Q: What does r2SCAN meta-GGA give for Sc6Ag2CO in Fm-3m?
A: The spectral position of the reflectivity minimum is 620 nm and the reflectivity at the dip is 41 %.

Q: What does r2SCAN meta-GGA give for Gd3In in Pm-3m, No. 221?
A: The electronic density of states at the Fermi level N(E_F) is 0.73 per eV per atom.

Q: What does r2SCAN+SOC give for BaCl2·2H2O in P21/c, No. 14?
A: The SOC-induced valence-band spin splitting is 0.00 meV, the linear-in-k valence-band spin-splitting parameter is 0.00 eV Å, the conduction band spin-splitting energy is 0.00 meV and the coefficient α of the linear-in-k spin splitting in the conduction band is 0.00 eV Å.

Q: What does r2SCAN+D4 give for RbMgTlF4 in I4mm, No. 107 (-2.4% biaxial strain in the (001) plane)?
A: The static relative permittivity is 11.7.

Task: estimate the r2SCAN+rVV10 result for Li2B2O4(OH)4 in P21/c, No. 14.
Answer: principal EFG component V_zz at the Li site -0.052 ×10²¹ V/m², quadrupole asymmetry parameter for lithium 0.27, magnitude of the Li quadrupole coupling constant 0.050 MHz, highest zero-field quadrupole resonance frequency of the Li nuclei 0.025 MHz, principal EFG component V_zz at the B site -0.45 ×10²¹ V/m² and quadrupole asymmetry parameter for boron 0.42

Task: estimate the vdW-DF2 result for half-Heusler MnPtSn in F-43m.
Answer: unit-cell parameter a 6.416 Å
As measured, it has a = 6.263 Å (diffraction).

Q: What does r2SCAN+rVV10 give for chalcopyrite LiInSe2?
A: The shear modulus is 14.7 GPa, the Young's modulus E is 38.8 GPa, the Poisson's ratio (μ) is 0.32, the crystal density is 4.49 g cm⁻³, the B is 35.7 GPa and the universal elastic anisotropy index is 1.2.
In experiments on LiInSe2 (orthorhombic, Pna21), the density is 4.47 g/cm³.

Q: What does r2SCAN+rVV10 give for SrAs2Se4 in P1, No. 1?
A: The elastic constant C45 is -0.6 GPa, the elastic constant C46 is -0.3 GPa and the elastic constant C56 is -0.2 GPa.

Q: What does r2SCAN meta-GGA give for MgNi2Pd8 in P-1, No. 2?
A: The electronic density of states at the Fermi level N(E_F) is 0.70 per eV per atom.

Q: What does r2SCAN meta-GGA give for TiMoNi14 in P4/mmm, No. 123?
A: The energy above the ground-state hull is 37 meV/atom, the E_coh per atom is 4.81 eV per atom and the crystal density is 9.11 g cm⁻³.

Task: estimate the DFT (PBEsol) result for Al4B3P3As4 in R3m, No. 160.
Answer: direction-averaged hole mass m_h (harmonic mean) 0.277 m_0

Task: estimate the r2SCAN+rVV10+SOC result for the (010) surface of SrTaF7 in P21/m (14.4 Å film).
Answer: surface ionization potential (IP) 9.66 eV

Q: What does r2SCAN+SOC give for Cd3Sc3As3SeS2 in Cm, No. 8?
A: The calculated energy gap is 1.87 eV.

Q: What does r2SCAN meta-GGA give for Th4Pd15Tl in P4/mmm, No. 123?
A: The total magnetic moment per atom is 0.00 μB/atom.

Task: estimate the r2SCAN meta-GGA result for La2VPt3Ge4 in P-4m2, No. 115.
Answer: shear modulus 53.9 GPa, Young's modulus E 142 GPa, Poisson's ratio (μ) 0.31, crystal density 10.2 g cm⁻³, B 127 GPa and universal elastic anisotropy index 0.25

Task: estimate the HSE06 hybrid DFT result for Cs4HgCdSn2 in C2/m.
Answer: calculated energy gap 0.62 eV

Q: What does RS-DDH give for K2SiCl6 in Fm-3m, No. 225?
A: The calculated minimum vertical band gap is 6.222 eV.

Q: What does PBEsol+DMFT at 600 K with a fixed double counting give for MnCoB in Fmmm, No. 69 (double counting: fixed, bands: pbesol, kelvin: 600)?
A: The magnetic-ion share of the DMFT DOS at the gap edge where that share is smaller (0 if gapless or if a wide band sets the gap) is 0.00 %.

Q: What does r2SCAN meta-GGA give for Au6Zn5Sn in P2/m?
A: The width of the hyperbolic region is 0.00 eV and the mean imaginary part of the interband dielectric function from 800 to 2500 nm is 57.

Q: What does r2SCAN meta-GGA give for RbTcF6 in R-3m, No. 166?
A: The local magnetic moment on Tc is 1.08 μB.

Task: estimate the DFT-LDA result for Pd3Si in Pm-3m, No. 221.
Answer: formation enthalpy -0.48 eV per atom
As measured, Pd3Si (Pnma) has a formation enthalpy of -252.3 kJ/mol.

Task: estimate the r2SCAN meta-GGA result for a (101)-oriented Zr2VAl3 surface in Cmcm, No. 63.
Answer: WF 3.77 eV

Q: What does r2SCAN meta-GGA give for La2PtO4 in Cmce, No. 64?
A: The cell volume per atom is 15.3 Å³/atom.

Task: estimate the SCAN result for AuGa2 in Fm-3m, No. 225.
Answer: unit-cell parameter a 6.014 Å
Experiment gives AuGa2 (Fm-3m) a = 6.063 Å (fluorite).